First-principles data

Compound & Space group & System & experiment & Functional & Remark & Result \\
\hline
rhombohedral SrNi2Pt & R-3m, No. 166 & - & - & r2SCAN meta-GGA & - & average volume per atom 19.4 Å³/atom \\
monoclinic Cs2TlBi & P21/m, No. 11 & - & - & r²SCAN+rVV10 & - & average volume per atom 49.7 Å³/atom \\
rhombohedral PZT 50/50 & R3m, No. 160 & vanadium substitutional on zirconium & - & HSE06 hybrid DFT & - & 0–0 transition energy for electron capture starting from charge state +1 2.15 eV; relaxation energy E_rel (electron capture, initial charge +1) 1.12 eV; average phonon energy for electron capture in charge state +1 84 meV; classical barrier for nonradiative electron capture in the +1 charge state 0.24 eV; PL peak position for radiative electron capture by the +1 charge state 1.03 eV; emission linewidth at 300 K for electron capture by the +1 charge state 0.75 eV \\
orthorhombic LaNi2Ge & Cmcm, No. 63 & biaxially strained by -1.6% in the (001) plane & - & DFT (PBEsol) & - & DOS within ~0.2 eV of EF 0.774 states/eV per atom; E_strained − E_unstrained 3.795 meV atom⁻¹; average in-plane stress (σxx + σyy)/2 (tensile > 0) -2.247 GPa \\
non-crystalline (SnO2)0.77(GeO2)0.23 & - & - & - & r²SCAN+rVV10 & a learned potential made the glass & density ρ 6.10 g cm⁻³ \\
BaZn2SnGe & I4mm & - & - & r2SCAN meta-GGA & - & average Bader charge of Ba 1.25 e; average Bader charge of Zn 0.04 e; average Bader charge of Sn -0.56 e; average Bader charge of Ge -0.77 e \\
SnGeS3 & P21/c & - & band gap 2.23 eV & r²SCAN+rVV10 & - & theoretical bandgap 1.64 eV \\
non-crystalline Ga18Ge35Te26Se21 (at.%) & - & - & - & r²SCAN+rVV10 & a learned potential made the glass; its conductivities tend to be high & Cahill-Watson-Pohl minimum thermal conductivity at T = 300 K 0.36 W/m-K; Cahill-Pohl minimum thermal conductivity at high temperature 0.37 W/m-K; longitudinal elastic wave speed 2.95 km s⁻¹; shear sound velocity 1.64 km s⁻¹ \\
orthorhombic GaTeCl & Pnnm, No. 58 & Te_i defect, at the chemical potential limit most favorable to the defect & - & r²SCAN+rVV10 with HSE06 band edges & further charges may be stable & ΔEf(q = +4) with the Fermi energy at the VBM -0.07 eV; ΔEf(q = +3) with the Fermi energy at the VBM -0.01 eV; ΔEf(q = +2) with the Fermi energy at the VBM 0.25 eV; ΔEf(q = +1) with the Fermi energy at the VBM 0.99 eV; ΔEf(q = 0) with the Fermi energy at the VBM 1.80 eV; ΔEf(q = -1) with the Fermi energy at the VBM 4.51 eV \\
tetragonal Mg4Pt3Zn & I4/mmm, No. 139 & - & - & r2SCAN meta-GGA & - & DOS at EF 0.29 per eV per atom \\
wurtzite InSb & P63mc & - & InSb (zincblende, F-43m): band gap 0.18 eV (298 K) & HSE06 hybrid DFT & doubtful: the gap is so narrow that the bands may be crossed or inverted & theoretical bandgap 0.11 eV \\
Li2YbVF8 & I-4 & - & - & r²SCAN+U & - & magnetisation μ0M 0.092 T \\